Within MS-B86bl, MgHg3S2Se2 (R3m) is found to have a volume of 27.5 Å³/atom. Within r²SCAN+rVV10, K₃As₂Br₉ (P-3m1, #164) is found to have a volume of 31.5 Å³/atom. Within r²SCAN+rVV10, Sr₃TeO₆ (P2₁/c, #14) is found to have a volume of 14.7 Å³/atom. In the lab, Sr3TeO6 (P-1) shows a volume of 14.36 Å³/atom (296 K, diffraction). Within SevenNet-0 (machine-learned potential), La4PS7 (P-4m2) is found to have a volume of 22.5 Å³/atom. Rh2Pd3Bi4 (P21/m) was studied in r²SCAN+rVV10, where its volume equals 20.3 Å³/atom. chalcopyrite AgGaS₂ (I-42d, #122) was studied in PET-MAD-S 1.6 (machine-learned potential), where its volume equals 21.5 Å³/atom. When it is measured, the volume is 21.30 Å³/atom (diffraction). W₂AuPd₃ (Pmm2, #25) was studied in HSE06 hybrid DFT, where its volume equals 15.1 Å³/atom. Within r2SCAN meta-GGA, KSrRhF₆ (P312, #149) is found to have a volume of 16.6 Å³/atom. antiperovskite Y₃InC was studied in r2SCAN meta-GGA, where its volume equals 23.8 Å³/atom. Ni3Te (I4/mmm) was studied in r2SCAN meta-GGA, where its volume equals 16.4 Å³/atom. Within DFT-LDA, C₂H₃P (Cmc2₁, #36) is found to have a volume of 11.4 Å³/atom. Within BLYP, ordered Ga₀.₂₅Al₀.₇₅ (C2/m, #12) is found to have a volume of 18.4 Å³/atom. ordered RuRh₂In₂.₅Ga₀.₅ (I4mm, #107) was studied in DFT (PBEsol), where its volume equals 15.7 Å³/atom. Within B3LYP, C14 YOs₂ is found to have a volume of 18.4 Å³/atom. Within r²SCAN+rVV10, TlSiTe₂ (P-42₁c, #114) is found to have a volume of 32.9 Å³/atom. Within PET-MAD-S 1.6 (machine-learned potential), chalcopyrite ZnGeN₂ is found to have a volume of 11.3 Å³/atom. Measurements on ZnGeN2 (Pna21) find a volume of 11.40 Å³/atom (diffraction). Within HISS, PdBr₂ (Pa-3, #205) is found to have a volume of 22.2 Å³/atom. As measured, PdBr2 (C2/c) has a volume of 27.39 Å³/atom (diffraction). AgIn₃P₂Se₂ (P-4m2, #115) was studied in DFT (PBEsol), where its volume equals 26.3 Å³/atom. Within r2SCAN meta-GGA, Ra₃HgTa₂O₉ (P-3m1, #164) is found to have a volume of 15.3 Å³/atom. Ti4WRu3 (P4/mmm) was studied in r2SCAN meta-GGA, where its volume equals 14.8 Å³/atom. CsRb₂Tl₃Br₆ (C2/m, #12) was studied in r²SCAN+rVV10, where its volume equals 39.1 Å³/atom. Within MACE-MPA-0 (machine-learned potential), Rh₃CuNi₄ (P4/mmm, #123) is found to have a volume of 12.5 Å³/atom. Within HISS+SOC, BeGaAlTe₄ (I-4, #82) (+0.8% biaxial strain in the (001) plane) is found to have a volume of 28.8 Å³/atom. Ge9C (R3m) (+1.6% uniaxial strain along [0001]) was studied in vdW-DF-cx, where its volume equals 21.5 Å³/atom. Within r²SCAN+rVV10, TiFePd₆ (P4/mmm, #123) is found to have a volume of 14.4 Å³/atom. Within r²SCAN+rVV10, CsRbCdBr₄ (P2₁/m, #11) is found to have a volume of 37.5 Å³/atom. Zr3IrPd (Cmcm) was studied in r2SCAN meta-GGA, where its volume equals 19.1 Å³/atom. Cs₂InH₅ (P4/mmm, #123) (+2% uniaxial strain along [110]) was studied in HSE06 hybrid DFT, where its volume equals 22.5 Å³/atom. SrMg₆In₂ (P4/mmm, #123) was studied in HSE06 hybrid DFT, where its volume equals 26.1 Å³/atom. In₆PAs₄Sb (P3m1, #156) was studied in DFT-LDA, where its volume equals 28.3 Å³/atom. Within r²SCAN+D3(BJ), C₁₀H₁₂N₂O₈S₂ (P-1, #2) is found to have a volume of 10.1 Å³/atom. In experiments on it, the volume is 10.53 Å³/atom (diffraction). Within r2SCAN meta-GGA, PtSi2 (C2/m) is found to have a volume of 15.7 Å³/atom.